Calculated properties

## Na₂LiFeF₆ (Fm3̄m)
hybrid DFT (HSE06) results
maximum local moment m_max: 4.10 μ_B
magnetisation μ0M: 0.00 T
magnetic energy difference ΔE = E_other − EFM (lowest-energy other order): -1 meV per magnetic atom

## RuOF₃ (Cmc2₁)
r2SCAN+rVV10 results
maximum local moment m_max: 1.19 μ_B
magnetisation μ0M: 0.00 T
magnetic energy difference ΔE = E_other − EFM (lowest-energy other order): -239 meV per magnetic atom

## TiBr₃ (R3̄c)
r2SCAN+rVV10 results
maximum local moment m_max: 0.86 μ_B
magnetisation μ0M: 0.00 T

## CaFe₃O₅ (Cmcm)
DFT (r2SCAN) results
maximum local moment m_max: 3.61 μ_B
magnetisation μ0M: 0.00 T
absolute DOS spin polarization at EF: 0.0 %
magnetic energy difference ΔE = E_other − EFM (lowest-energy other order): -114 meV per magnetic atom
experiment: ordered moment = 4.124 μB (for Fe, 5 K, neutron powder diffraction)